Computed values

DFT-r2SCAN run on Gd2S3-type Y2O3 [Pnma] finished: computed minimum direct energy gap = 3.300 eV; vs experiment: Y2O3 (cubic, Ia-3): band gap = 5.6 eV
r²SCAN+U+rVV10 run on (NH4)2MoCl6 [#12] finished: energy above hull (E_hull) = 0.0 meV/atom, density ρ = 2.40 g/cm^3
DFT-r2SCAN run on NbNi6Al [#123] finished: ρ(300 K) = 17.0 μΩ cm
DFT-HSE06 run on In7AlAs8 [#119], neutral In vacancy defect (v_In) (site 1 of 3), simulation box of 32 atoms finished: computed widest band gap in the vicinity of the Fermi level = 0.450 eV, computed gap between the highest occupied and lowest unoccupied levels = 0.000 eV
DFT-HSE06 run on SrInB2O6 [#148], neutral Sr vacancy defect (v_Sr), simulation box of 40 atoms (remark: doubtful: the average over energy may be far from the value at the Fermi level itself, and can even change the other way) finished: density of states N(E) averaged over approximately E_F ± 0.4 eV = 0.386 states/eV per atom
r²SCAN+rVV10 run on NaGa2I3 [I4/mmm] finished: electron effective mass for density of states calculations = 1.0 m_e, effective density of states in the conduction band at 300 K = 2.5e+19 cm^-3, ΔE to next CB = 0.17 eV, hole effective mass m_p* = 0.36 m_e, density of states effective mass of holes = 1.4 m_e, hole effective density of states (Nv) at 300 K = 4e+19 cm^-3
DFT-r2SCAN run on K10PbHf3Mo12O48 [#148] finished: V_zz(Pb) = -16.0 ×10²¹ V/m², quadrupole asymmetry parameter for lead = 0.00
DFT-r2SCAN run on Mg3HfZr2N6 [#12] finished: mean Bader effective charge Q_B of Mg = 1.72 e, mean Bader effective charge Q_B of Hf = 2.37 e, mean Bader effective charge Q_B of Zr = 2.32 e, mean Bader effective charge Q_B of N = -2.03 e
DFT-r2SCAN run on BaMg3Ag [#194] finished: V_zz(Ba) = -1.07 ×10²¹ V/m², quadrupole asymmetry parameter for barium = 0.00, magnitude of e²qQ/h at the Ba site = 6.11 MHz, highest ν_NQR(Ba) = 3.06 MHz, V_zz(Mg) = -1.25 ×10²¹ V/m², quadrupole asymmetry parameter for magnesium = 0.72
r²SCAN+rVV10 run on C16H13ClINO [P-1] finished: cell volume per atom = 10.9 Å3/atom
r²SCAN+rVV10 run on Rb2TlCl3 [#71] finished: rate of change of the band gap with pressure = -43.4 meV/GPa, computed slope of E_g versus the natural logarithm of volume = 0.89 eV, computed volume deformation potential of the minimum direct band gap = 0.76 eV, bulk modulus of elasticity = 20.6 GPa
DFT-r2SCAN run on Hf2ON2 [#139] finished: G = 45.5 GPa, Young's modulus = 125 GPa, Poisson ratio (ν) = 0.38, density ρ = 7.70 g/cm^3, bulk modulus of elasticity = 167 GPa, universal anisotropy index A^U = 3.1
DFT-r2SCAN run on Fe3Ni13 [#229], (110) face finished: surface formation energy = 2.57 J/m2
r²SCAN+U+rVV10 run on KCdCo2Br8 [#1] finished: formation energy from the elements = -0.84 eV/atom
DFT-HSE06 run on NaLiZnS2 [#156] finished: computed minimum direct energy gap = 3.122 eV; vs experiment: NaLiZnS2 (alloy, P-3m1): band gap = 3.41 eV (UV-Vis transmission)
DFT-r2SCAN run on BaPtAuAl5 [#44] finished: Drude plasma energy ħΩ_p = 4.89 eV, √⟨v_F²⟩ = 8.50 ×10⁵ m/s, ρ_0 × λ = 18.4 ×10⁻¹⁶ Ω m², ħω_p,min = 4.33 eV, Drude plasma energy (maximum over directions) = 5.55 eV, ρλ product along the best axis = 14.1 ×10⁻¹⁶ Ω m²
SG4 run on MoIrGeSi [#99] finished: formation energy from the elements = -0.27 eV/atom
DFT-r2SCAN run on Rb2LiIrH6 [#164] finished: electron effective mass for density of states calculations = 2.7 m_e, effective density of states in the conduction band at 300 K = 1.1e+20 cm^-3, ΔE to next CB = 0.36 eV, hole effective mass m_p* = 28 m_e, density of states effective mass of holes = 30 m_e, hole effective density of states (Nv) at 300 K = 4e+21 cm^-3
DFT-HSE06 run on CoNiAgIr [#25], at the lattice parameters of CoNiAgCu finished: density of states N(E) averaged over approximately E_F ± 0.2 eV = 0.332 states/eV per atom, spin polarisation of the electronic states near the Fermi level = -9.98 %, max. atomic spin moment m_s = 2.318 Bohr magnetons
r²SCAN + SOC run on Y6WO12 [#148], holes finished: S at carrier concentration 1e+18 cm⁻³ and T = 900 K = 846 μV/K, S at carrier concentration 1e+19 cm⁻³ and T = 900 K = 648 μV/K, S at carrier concentration 1e+20 cm⁻³ and T = 900 K = 450 μV/K, S at carrier concentration 1e+21 cm⁻³ and T = 900 K = 250 μV/K
DFT-HSE06 run on CaBe2As2 [P-3m1] finished: cell volume per atom = 17.6 Å3/atom
DFT-r2SCAN run on MoNi4Pt3 [#139] finished: absorption cross section per particle volume (C_abs/V) for a small sphere immersed in water, 400 to 700 nm = 9.6 μm²/μm³, absorption cross section per particle volume (C_abs/V) for a small sphere immersed in water, 700 to 1350 nm = 2.5 μm²/μm³
DFT-r2SCAN run on pyrochlore scandium disilicate, Sc 2p core level, reference: scandium, in space group 194 finished: binding energy below the valence band edge = 399.37 eV, BE shift = 1.07 eV, initial-state core-level shift = -1.45 eV, screening contribution to the core-level shift = 2.51 eV
DFT-PBEsol run on FrAgCu2Se2 [#12] finished: computed bandgap = 1.52 eV
r²SCAN+rVV10 run on KLiB2Br8 [#148] finished: energy above hull (E_hull) = 17 meV/atom, E_coh = 3.24 eV/atom, density ρ = 3.77 g/cm^3
DFT-r2SCAN run on Cd(NO3)(OH) [#14] finished: energy above hull (E_hull) = 0.0 meV/atom, E_coh = 3.60 eV/atom, density ρ = 4.06 g/cm^3
r²SCAN+rVV10 run on SnTeS4 [#10] finished: nearest-neighbour Sn–S distance = 2.58 angstrom, nearest-neighbour Te–S distance = 2.67 angstrom
r²SCAN+rVV10 run on YSc2Te4 [#12] finished: mean Bader basin volume V_Bader of Y = 16.6 Å³, mean Bader basin volume V_Bader of Sc = 12.1 Å³, mean Bader basin volume V_Bader of Te = 43.0 Å³
DFT-HSE06 run on La2Ag3AuSi4 [#21] finished: lowest q = 0 optical phonon frequency ν_opt (minus sign if imaginary) = 73.49 1/cm
DFT-r2SCAN run on Hf4CuGaC2 [P-6m2] finished: width of the energy range where the principal components of Re ε differ in sign = 0.00 eV, mean imaginary part of the interband dielectric function from 800 to 2500 nm = 35
r²SCAN and r²SCAN+rVV10 run on IrSbSe4 [#12] finished: static relative permittivity = 17.7
DFT-r2SCAN run on CaCo4Sb12 [#204] finished: absolute local spin moment on Co including SOC = 0.50 Bohr magnetons, total spin magnetization with SOC = 1.77 μB per formula unit